Simulation summary

When TaNb12Pt3 [Pmmm, #47] is calculated with DFT (r2SCAN), the shear modulus is 92.3 GPa, the Young's modulus is 241 GPa, the Poisson ratio is 0.31, the density is 11.1 g/cm³, the hydrostatic bulk modulus is 209 GPa and the universal anisotropy index is 0.35. We ran DFT (r2SCAN) on Y6CoRh [Pmn2_1, #31] and found that its net moment is 0.1 μB per atom. When a substitutional sulfur impurity at the nitrogen site (S_{N}) in orthorhombic zirconium(IV) nitride (Wyckoff 4c, x = 0.36, y = 0.25, z = 0.48) is calculated with hybrid DFT (HSE06) (remark: further charges may be stable), the transition level above valence band (+1/0) is 1.98 eV and the transition level below conduction band (+1/0) is 0.00 eV. We ran DFT (r2SCAN) on Li8PoO6 [R-3, #148] and found that its nearest neighbours (Li–O) is 1.88 Å and its nearest neighbours (Po–O) is 2.26 Å. When In5P2As2Sb [Imm2, #44] is calculated with rev-vdW-DF2, the calculated band gap is 0.0 eV. When Ba2SrNp3N8 [R3m, #160] is calculated with DFT (r2SCAN), the hole mass (in the ab plane) is 25 m_e and the hole mass (along c) is 5.5 m_e. In the lab, Na2IrO3 (C2/m) shows an ordered moment of 0.22 μB (single crystal, for Ir, single-crystal neutron diffraction). When α-sodium iridate is calculated with r2SCAN+D3, the spin moment of Ir is 0.45 μB. We ran DFT-PBEsol on Zr2TaMoC4 [R3m, #160] and found that its density of states within about 0.2 eV of the Fermi level is 0.338 states/eV per atom, its shear modulus (Hill average) is 194.5 GPa, its Young's modulus (Hill average) is 476.9 GPa, its elastic constant C11 is 531.1 GPa, its elastic constant C12 is 150.4 GPa and its elastic constant C13 is 184.2 GPa.